Computed values

We ran DFT (r2SCAN) on orthorhombic trimagnesium diborate (Pnnm) and found that its volume is 9.3 Å³/atom. Experimentally, it has a volume of 9.29 Å³/atom (diffraction).

We ran DFT (r2SCAN) on tetragonal Pt1 Si1 Sm1 (I4_1md) (remark: 4f moments left out) and found that its magnetic moment is 0.00 μB/atom.